Simulation summary

formula	symmetry	system	theory	result	experiment
NaTlZnS2	C2/m	on the lattice of NaTlCdS2	evGW0@PBEsol	theoretical direct gap Eg,dir 2.298 eV	-
(11-20) hexagonal NaBC surface	P6₃/mmc, No. 194	7.0 Å thick	HSE	theoretical direct gap Eg,dir 1.792 eV	-
hexagonal LiCaP	P-6m2, No. 187	cell parameters taken from LiSrP	mTASK	theoretical direct gap Eg,dir 2.898 eV	-
β-mercury(II) iodide	-	-	HSE06@PBE	theoretical direct gap Eg,dir 3.023 eV	HgI2 (tetragonal, P42/nmc): band gap = 2.13 eV (300 K, direct)
gahnite (zinc aluminate)	-	strained +1.5% in shear between [001] and [110]	HSE	theoretical direct gap Eg,dir 5.887 eV; hole effective mass (harmonic mean over directions) 0.977 m_0; ΔE vs. the undeformed cell 0.995 meV per atom; shear stress component 2.256 GPa	-
trigonal calcium metavanadate (CaV₂O₆)	P-31m, No. 162	-	HSE	theoretical direct gap Eg,dir 3.201 eV	-
tetragonal RuIn₃	P4₂/mnm, No. 136	strained +3.6% in shear between [001] and [110]	HSE	theoretical direct gap Eg,dir 1.041 eV	-
magnesium metagermanate ilmenite	-	-1.5% [1-100] uniaxial strain	DFT-LDA	theoretical direct gap Eg,dir 4.277 eV	unstrained MgGeO3 (Pbca): optical gap = 5.68 eV (polycrystal, 295 K, diffuse reflectance)
monoclinic Ag₂In₂SeS₃	C2, No. 5	under biaxial strain of +1.5% in the (001) plane	TASK	theoretical direct gap Eg,dir 1.463 eV	-
C28H20N2O2S2	P21/c	at 2 GPa	DD-r2SCANH	theoretical direct gap Eg,dir 2.586 eV	-
cubic Li₉NS₃	Pm-3m, No. 221	-	HSE	theoretical direct gap Eg,dir 3.511 eV; median optical transition energy 7.985 eV	-
SnSSe	P63mc	+3% biaxial strain in the (0001) plane, other dimensions held	rev-vdW-DF2	theoretical direct gap Eg,dir 0.623 eV	-